Computed values

r2SCAN+rVV10 predicts that triclinic C4H8Li2O8 (P-1, no. 2) has an elastic constant (C45) of 0.2 GPa, an elastic constant (C46) of -2.1 GPa and an elastic constant (C56) of 1.9 GPa.
HSE06 predicts that orthorhombic F7PSi (Pmn21, no. 31) has a computed least direct gap of 7.83 eV.
r2SCAN gives CeBi2NpO8 (P-1) an electron density of states mass of 5.3 m_e, an effective density of conduction states at 300 K of 3.1e+20 per cm³, a distance to the next conduction band of its spin of 0.12 eV, a distance to the conduction bottom of the other spin of 0.25 eV, a hole mass of 2.6 m_e and a hole density of states mass of 3.0 m_e.
r2SCAN gives hexagonal tantalum chromium germanide (Ta2Cr3Ge) (P63/mmc, no. 194) a colour CIELAB (L*) of 81, a colour CIELAB (a*) of 1, a colour CIELAB (b*) of 2 and a colour CIELAB (C*) of 3.
r2SCAN shifted to the HSE06 gap + SOC predicts that rhombohedral I6Li2RbSb (R-3, no. 148) has a refractive index at long wavelengths of 2.16, an electronic permittivity of 4.68, a refractive index at 589 nm of 2.37, a birefringence at long wavelengths of 0.081, a birefringence at 589 nm of 0.127 and a Abbe number of 5.9.
r2SCAN predicts that a nanosheet of SSeW (remark: doubtful) has an ionization potential of 5.98 eV.
r2SCAN predicts that tetragonal silver gallium aluminum selenide (Ag2GaAlSe4) (I-4, no. 82) has a powder d of 22.2 pm/V, a largest d with pump and harmonic polarised alike of 30.3 pm/V and a Miller ratio of 0.110 pm/V.
r2SCAN gives monoclinic As2OTi6 (C2/m, no. 12) a plasma frequency of 2.67 eV, a rms Fermi velocity of 2.51 ×10⁵ m/s, a resistivity times mean free path of 18.6 ×10⁻¹⁶ Ω m², a lowest plasma frequency of 1.97 eV, a highest plasma frequency of 3.06 eV and a resistivity times mean free path along best axis of 14.6 ×10⁻¹⁶ Ω m².
r2SCAN+rVV10 gives the interface between Ca(001) and rock salt-type MgO(001) a spacing of 2.87 Å.
HSE06 + SOC predicts that the interface of GaSb0.5As0.5 with Al0.75In0.25As, strained to Al0.75In0.25As (001) has an electron barrier from the first layer into the second of 0.192 eV, a hole barrier from the first layer into the second of 0.919 eV, a computed first layer's gap of 0.817 eV and a computed second layer's gap of 1.93 eV.
MS-PBEl predicts that LuV2 (P6/mmm) has a formation energy of 0.42 eV/atom.
r2SCAN gives tetragonal TiMnPt6 intermetallic (P4/mmm, no. 123) a magnetic moment of 0.62 μB/atom.
r2SCAN+rVV10 gives Ba(OH)I·4H2O (P-1) an electrons per atom (filled shells, Ba 5p) of 6.0, a band centre from the valence band top (filled shells, Ba 5p) of -10.94 eV, an electrons per atom (filled shells, O 2p) of 5.1, a band centre from the valence band top (filled shells, O 2p) of -4.26 eV, an electrons per atom (filled shells, H 1s) of 0.4 and a band centre from the valence band top (filled shells, H 1s) of -7.23 eV.
r2SCAN+rVV10 predicts that pyrochlore O7Sc2Si2 (Fd-3m, no. 227) has a volume of 9.1 Å³/atom. In the lab, O7Sc2Si2 (C2/m) shows a volume of 11.47 Å³/atom (diffraction).
LDA gives tetragonal Ti4TaPd3 intermetallic (P4/mmm, no. 123) a density of states within about 0.2 eV of the Fermi level of 1.190 states/eV per atom.
r2SCAN+rVV10 with HSE06 band edges predicts that Co on Te's site in BaTeS3 (Pnma) (in the growth that favours it most) has a formation energy with Fermi level at valence band top (charge -3) of 7.59 eV.
PBEsol gives cubic potassium sodium antimonide (KNa2Sb) (Fm-3m, no. 225) a formation energy of -0.44 eV/atom.
r2SCAN predicts that cubic dysprosium copper antimonide (Dy3Cu3Sb4) (I-43d, no. 220) has a formation energy of -0.84 eV/atom.
r2SCAN predicts that Sc2AsSe (P4/mmm) has a reflectance (450 nm) of 31 %, a reflectance (550 nm) of 30 %, a reflectance (633 nm) of 27 % and a reflectance (650 nm) of 27 %.
r2SCAN+rVV10 predicts that rhombohedral lanthanum yttrium telluride (LaYTe2) (R3m, no. 160) has a states at the Fermi level per eV per atom of its element (La 5d) of 0.61, a states at the Fermi level per eV per atom of its element (La 4f) of 0.13, a states at the Fermi level per eV per atom of its element (Y 4d) of 0.51, a states at the Fermi level per eV per atom of its element (Te 5s) of 0.004 and a states at the Fermi level per eV per atom of its element (Te 5p) of 0.033.
r2SCAN with HSE06 band edges gives Ba on Rb's site in RbTmP4O12 (P21/c) (remark: 4f levels left out) a transition level above valence band (+1/-1) of 5.69 eV and a transition level below conduction band (+1/-1) of 1.89 eV.
PET-MAD-S 1.6+D3(BJ) (machine-learned potential) gives tetragonal Ca2F2Se (I4/mmm, no. 139) a formation energy of -3.48 eV/atom.
r2SCAN+rVV10 gives rhombohedral LaAlO3 (R-3c) a volume of 10.8 Å³/atom. When it is measured, the volume is 10.85 Å³/atom (diffraction).
r2SCAN gives tetragonal hafnium titanium gold carbide (HfTi2AuC) (P4/mmm, no. 123) a colour CIELAB (L*) of 76, a colour CIELAB (a*) of 1, a colour CIELAB (b*) of -3 and a colour CIELAB (C*) of 3.